Simulation summary

When Ba3GeO5 (space group No. 130) is calculated with r2SCAN meta-GGA, the heat capacity at constant volume (50 K) is 61.2 J/(mol K), the heat capacity at constant volume (100 K) is 116.1 J/(mol K), the heat capacity at constant volume (200 K) is 166.5 J/(mol K), the heat capacity at constant volume (298 K) is 189.9 J/(mol K), the heat capacity at constant volume (600 K) is 213.3 J/(mol K) and the heat capacity at constant volume (1000 K) is 220.5 J/(mol K).
When HfSnS4 (space group No. 10) is calculated with r²SCAN+rVV10, the heat capacity at constant volume (50 K) is 37.2 J/(mol K), the heat capacity at constant volume (100 K) is 78.6 J/(mol K), the heat capacity at constant volume (200 K) is 122.4 J/(mol K), the heat capacity at constant volume (298 K) is 136.2 J/(mol K), the heat capacity at constant volume (600 K) is 145.8 J/(mol K) and the heat capacity at constant volume (1000 K) is 148.2 J/(mol K).
We ran r2SCAN meta-GGA on sulvanite Cu3NbSe4 (space group P-43m) and found that its heat capacity at constant volume (50 K) is 64.8 J/(mol K), its heat capacity at constant volume (100 K) is 131.2 J/(mol K), its heat capacity at constant volume (200 K) is 176.0 J/(mol K), its heat capacity at constant volume (298 K) is 188.0 J/(mol K), its heat capacity at constant volume (600 K) is 196.8 J/(mol K) and its heat capacity at constant volume (1000 K) is 198.4 J/(mol K).
When AuSbSe (space group Cm) is calculated with r²SCAN+rVV10, the heat capacity at constant volume (50 K) is 36.0 J/(mol K), the heat capacity at constant volume (100 K) is 58.8 J/(mol K), the heat capacity at constant volume (200 K) is 70.2 J/(mol K), the heat capacity at constant volume (298 K) is 72.6 J/(mol K), the heat capacity at constant volume (600 K) is 74.4 J/(mol K) and the heat capacity at constant volume (1000 K) is 74.7 J/(mol K).
When GeP (space group No. 166) is calculated with r²SCAN+rVV10, the heat capacity at constant volume (50 K) is 10.8 J/(mol K), the heat capacity at constant volume (100 K) is 22.8 J/(mol K), the heat capacity at constant volume (200 K) is 37.8 J/(mol K), the heat capacity at constant volume (298 K) is 43.6 J/(mol K), the heat capacity at constant volume (600 K) is 48.2 J/(mol K) and the heat capacity at constant volume (1000 K) is 49.2 J/(mol K). In experiments on GeP (C2/m), the heat capacity is 44.36 J/(mol K) (298.15 K, low-temperature calorimetry).
When Sr2BiInO6 (space group No. 14) is calculated with r2SCAN meta-GGA, the heat capacity at constant volume (50 K) is 43 J/(mol K), the heat capacity at constant volume (100 K) is 106 J/(mol K), the heat capacity at constant volume (200 K) is 177 J/(mol K), the heat capacity at constant volume (298 K) is 208 J/(mol K), the heat capacity at constant volume (600 K) is 237 J/(mol K) and the heat capacity at constant volume (1000 K) is 245 J/(mol K).
When olivine-type Mg2SiS4 (space group No. 62) is calculated with r2SCAN meta-GGA, the heat capacity at constant volume (50 K) is 23.8 J/(mol K), the heat capacity at constant volume (100 K) is 72.8 J/(mol K), the heat capacity at constant volume (200 K) is 128.1 J/(mol K), the heat capacity at constant volume (298 K) is 149.8 J/(mol K), the heat capacity at constant volume (600 K) is 167.3 J/(mol K) and the heat capacity at constant volume (1000 K) is 172.2 J/(mol K).
We ran r²SCAN+U on Ruddlesden-Popper Sr3Mn2O7 and found that its heat capacity at constant volume (50 K) is 30 J/(mol K), its heat capacity at constant volume (100 K) is 101 J/(mol K), its heat capacity at constant volume (200 K) is 197 J/(mol K), its heat capacity at constant volume (298 K) is 241 J/(mol K), its heat capacity at constant volume (600 K) is 282 J/(mol K) and its heat capacity at constant volume (1000 K) is 293 J/(mol K).